First-principles data

According to r²SCAN, Mn2Co3NiSi2 in R3m, rhombohedral has an average volume per atom of 11.1 Å³ per atom.
At the GGA-PBE level, BiPd2O4 in P4_2/mmc, tetragonal shows an average volume per atom of 14.2 Å³ per atom.
At the GGA-PBE level, ScGa2AlN4 in P-4m2 shows an average volume per atom of 12.2 Å³ per atom.
According to GGA-PBE, vacancy-ordered double perovskite Rb2TiCl6 in Fm-3m, cubic has an average volume per atom of 29.6 Å³ per atom. Experimentally, it has a volume of 27.13 Å³/atom (diffraction).